rock-salt ZrC in Fm-3m, +1.5% biaxial strain in the (001) plane by PBEsol => lowest zone-centre optic mode frequency (negative when imaginary) 396.5 cm^-1, phonon resistivity ρ$_{ph}$ perpendicular to c at T = 300 K 18.73 μΩ·cm, 300 K lattice-scattering resistivity along c 17.07 μΩ·cm, electron-phonon interaction constant lambda 0.188, mean free path l$_e$ of conduction electrons at 300 K 19.61 nm; vs experiment: unstrained ZrC (Fm-3m): resistivity 42 μΩ cm (298 K); unstrained ZrC (fcc, Fm-3m): resistivity 63 μΩ cm (pyrolytic deposit)
sodium zinc arsenide (NaZnAs) in P4/nmm, no. 129 by PBEsol => lowest zone-centre optic mode frequency (negative when imaginary) 59.25 cm^-1, mean κ$_{lat}$ (T = 300 K) 2.557 W/m-K, in-plane (⊥ c) lattice thermal conductivity at 300 K 3.056 W/m-K, lattice thermal conductivity κ$_L$ along c at 300 K 1.560 W/m-K, directionally averaged lattice thermal conductivity at 300 K without isotope scattering 2.569 W/m-K
hexagonal La2O3 in P-3m1, -3.6% uniaxial strain along [0001] by PBEsol => lowest zone-centre optic mode frequency (negative when imaginary) 108.5 cm^-1, mean κ$_{lat}$ (T = 300 K) 5.108 W/m-K, in-plane (⊥ c) lattice thermal conductivity at 300 K 4.747 W/m-K, lattice thermal conductivity κ$_L$ along c at 300 K 5.830 W/m-K, directionally averaged lattice thermal conductivity at 300 K without isotope scattering 5.109 W/m-K
zinc selenide (ZnSe), under biaxial strain of +2% in the (111) plane by PBE => lowest zone-centre optic mode frequency (negative when imaginary) 182.0 cm^-1
titanium indium germanide (Ti$_2$InGe) in P6$_3$/mmc, no. 194 by r2SCAN => lowest zone-centre optic mode frequency (negative when imaginary) 67.91 cm^-1
purple plague (Al$_2$Au) in Fm-3m, no. 225, under biaxial strain of -0.8% in the (110) plane by PBEsol => lowest zone-centre optic mode frequency (negative when imaginary) 230.7 cm^-1, electron-phonon interaction constant lambda 0.327, mean free path l$_e$ of conduction electrons at 300 K 18.86 nm
white tin (Sn), under biaxial strain of +1.5% in the (001) plane by PBE => lowest zone-centre optic mode frequency (negative when imaginary) 31.67 cm^-1
CsPbCl2Br in P4/mmm, -2% uniaxial strain along [100] by PBEsol => lowest zone-centre optic mode frequency (negative when imaginary) -49.37 cm^-1
ordered HgS$_{0.5}$Se$_{0.5}$ in P6$_3$mc, no. 186 by SevenNet-l3i5 (machine-learned potential) => lowest zone-centre optic mode frequency (negative when imaginary) 19.02 cm^-1
Ti$_2$TaAl$_5$ intermetallic in P4/mmm, no. 123 by PBEsol => lowest zone-centre optic mode frequency (negative when imaginary) 104.6 cm^-1, phonon resistivity ρ$_{ph}$ perpendicular to c at T = 300 K 17.74 μΩ·cm, 300 K lattice-scattering resistivity along c 31.96 μΩ·cm, mean free path l$_e$ of conduction electrons at 300 K 8.843 nm
cubic perovskite CsF$_3$Hg in Pm-3m, no. 221 by PBEsol => lowest zone-centre optic mode frequency (negative when imaginary) 57.64 cm^-1
α-ThSi2-type LaSi2 in I41/amd by PBEsol => lowest zone-centre optic mode frequency (negative when imaginary) 112.8 cm^-1
TaP in I41md by BLYP => lowest zone-centre optic mode frequency (negative when imaginary) 127.4 cm^-1
sodium nitride (NaN$_3$) in R-3m, no. 166 by PBEsol => lowest zone-centre optic mode frequency (negative when imaginary) 126.6 cm^-1, mean electronic dielectric constant ε$_∞$ 2.347, static refractive index n(0) averaged over directions 1.532, optical anisotropy Δn (n$_e$ − n$_o$) 0.430; vs experiment: electronic permittivity 2.2, refractive index 1.38 (in the basal plane), size of the birefringence 0.36 (at 589 nm)
α-quartz GeO$_2$ in P3$_2$21, no. 154 by PBE => lowest zone-centre optic mode frequency (negative when imaginary) 110.5 cm^-1, mean electronic dielectric constant ε$_∞$ 3.125, static refractive index n(0) averaged over directions 1.768, optical anisotropy Δn (n$_e$ − n$_o$) 0.031; vs experiment: refractive index 1.735 (quartz), size of the birefringence 0.04 (hexagonal); GeO2 (P42/mnm): electronic permittivity 4.1 (in the basal plane)
C$_2$SiTa in P3m1, no. 156 by PET-MAD-S 1.6 (machine-learned potential) => lowest zone-centre optic mode frequency (negative when imaginary) 181.0 cm^-1